Computed values

Within GW (G0W0 from r2SCAN), Li2O2 (Pnma) is found to have a calculated band gap of 6.27 eV. In experiments on Li2O2 (P63/mmc), the optical gap is 3.0 eV (powder, 295 K, UV/Vis diffuse reflectance).
PdMnSeS3 (Cm) (+1.6% [010] uniaxial strain, lateral dimensions fixed) was studied in M06-SX, where its calculated band gap equals 0.00 eV.
Within DFT-r2SCAN, Al4IrRh3 (P4/mmm) is found to have a calculated band gap of 0.00 eV.
Within DFT-HSE06, ZnPd2Au (P4/mmm) (remark: doubtful: it relaxed to a cell whose proportions differ from the given one's by over 8%) is found to have a calculated band gap of 0.00 eV.
Rb3TeF (Pm-3m) was studied in DFT-HSE06, where its calculated band gap equals 2.97 eV.
Heusler Fe2MnSi ([001] axis strained uniaxially by +1.5%) was studied in DFT-HSE06, where its calculated band gap equals 0.00 eV.
CoZnGa2 (P42/mnm) was studied in DFT-HSE06, where its calculated band gap equals 0.00 eV.
FeSrTlCl5 (C2/c) was studied in DFT-HSE06, where its calculated band gap equals 3.60 eV.
Within DFT-HSE06, RuRaCl6 (C2/c) is found to have a calculated band gap of 1.95 eV.
Within DFT-r2SCAN, MgGa2TiO6 (R3) is found to have a calculated band gap of 3.79 eV.
PdEuSi (P213) was studied in DFT-HSE06, where its calculated band gap equals 0.00 eV.
RbPoS3 (P-1) was studied in r2SCAN+rVV10, where its calculated band gap equals 0.97 eV.
Within DFT-HSE06, Cr3PdS6 (R-3) is found to have a calculated band gap of 0.00 eV.
InKRb2F6 (I4/m) was studied in DFT-HSE06, where its calculated band gap equals 7.63 eV.
Ru2RhSr6O12 (C2/m) was studied in DFT-r2SCAN, where its calculated band gap equals 0.00 eV.
Within SCAN+rVV10, WZrS3Se (P3m1) is found to have a calculated band gap of 0.00 eV.
FeGdCsO3 (P21/m) was studied in DFT-HSE06, where its calculated band gap equals 2.59 eV.
tetragonal PdS ([100] axis strained uniaxially by -1.2%) was studied in DFT-HSE06, where its calculated band gap equals 0.83 eV. When unstrained PdS (P42/m) is measured, the band gap is 1.6 eV.
Within DFT-r2SCAN, La8Ga2Sn (C2/m) is found to have a calculated band gap of 0.00 eV.
Within DFT-HSE06, LaNd3Al4O12 (R32) (remark: 4f levels left out) is found to have a calculated band gap of 5.64 eV.
W2BiNaO8 (C2/m) was studied in DFT-HSE06, where its calculated band gap equals 4.24 eV. In the lab, W2BiNaO8 (alloy, I41/a) shows a band gap of 3.5 eV (300 K, optical transmission).
Within DFT-r2SCAN, Ag3Ru4Ir (P3m1) (in the IrCo4Ag3 lattice) is found to have a calculated band gap of 0.00 eV.
Within r2SCAN+U+rVV10, PuCuCsCl6 (C2) is found to have a calculated band gap of 0.72 eV.
Within optPBE-vdW, MgO is found to have a calculated band gap of 4.73 eV. In experiments on it, the band gap is 7.77 eV (rocksalt, 300 K).